crystal & space group & case & theory & remark & result & observed \\
\hline
Ge2SiN4 & I-42d & -3.6% biaxial strain in the (001) plane, other dimensions held & HSE06@PBE & - & calculated direct gap E_g,dir 4.839 eV & - \\
TiHf2C3 & P-3m1 & - & DFT (r2SCAN) & without LO-TO splitting & ω_max(Γ) 690 cm^-1 & - \\
wurtzite InAs & P6_3mc & uniaxial strain ε = -1% along [1-100] & PET-OMAD-S (machine-learned potential) & - & lowest zone-center optical phonon frequency (negative if imaginary) 38.92 cm^-1 & - \\
wittichenite (BiCu3S3) & - & iodine substitutional on sulfur (I_S) (site 2 of 3), 1 out of 12 & MACE-MPA-0 (machine-learned potential) & - & substitutional energy 0.34 eV & - \\
AlN & - & - & SevenNet-0 (machine-learned potential) & - & formation energy from the elements -1.45 eV/atom & formation enthalpy -318 kJ/mol (298 K, Kubaschewski thermochemical tables) \\
ZrRaO3 & Pm-3m & temperature: 300 & Boltzmann equation in PET-MAD (on a structure that the potential relaxed and DFT didn't) & - & phonon mean free path at which the normalized cumulative κ_L reaches 0.5 (BTE with an MLFF, T = 300 K) 5.9 nm & - \\
PdLiH & P4/mmm & - & DFT (r2SCAN) & - & crystal density 6.35 g/cm³; ΔE vs. competing phases -6 meV atom⁻¹; crystal binding energy relative to isolated atoms 3.09 eV/atom; density of states at the Fermi energy 0.17 per eV per atom & - \\
CdSe & Fm-3m & - & revTPSS & - & formation energy from the elements -0.49 eV/atom & CdSe (P63mc): formation enthalpy -144 kJ/mol, or -0.748 eV per atom (at 298 K, from vapour pressures and emf measurements) \\